Simulation summary

Task: estimate the PBEsol result for the (11-20) surface of VGaO2 (R-3m) (4.1 Å film).
Answer: computed bandgap energy 0.00 eV

When Ba2GaSe4 (P21/c) is measured, the band gap is 1.63 eV (UV/vis/NIR diffuse reflectance).
Task: estimate the LAK result for Ba2GaSe4 (P2_1/c, no. 14) (after r2SCAN+rVV10 structural relaxation).
Answer: computed bandgap energy 1.53 eV

Task: estimate the r²SCAN-L result for Ir2Co7Ni (P3m1, no. 156).
Answer: computed bandgap energy 0.00 eV

Q: What does HSE06 give for Sr2ScInS5 (Cmc21)?
A: The computed bandgap energy is 2.83 eV.

Task: estimate the rSCAN result for ScTi2N2 (Immm).
Answer: computed bandgap energy 0.00 eV

Task: estimate the r²SCAN result for ScCu5In7 (Imm2, no. 44).
Answer: computed bandgap energy 0.00 eV

Q: What does r²SCAN+rVV10 give for HgGaSi5As3 (P1, no. 1)?
A: The computed bandgap energy is 0.91 eV.

Q: What does PBE0 give for Sn2PbP2Se6 (P-3)?
A: The computed bandgap energy is 1.39 eV.

Q: What does HSE06 give for Na2VCl5 (C2/m, no. 12)?
A: The computed bandgap energy is 2.98 eV.

Task: estimate the HSE06 result for Cs2MnGeCl6 (Fm-3m, no. 225).
Answer: computed bandgap energy 3.47 eV

Q: What does HSE06 give for FrLaMnSe3 (Cmcm, no. 63)?
A: The computed bandgap energy is 2.90 eV.

Q: What does r²SCAN give for TiVB2 (P2_1/c, no. 14) ((2,2) superlattice)?
A: The computed bandgap energy is 0.00 eV.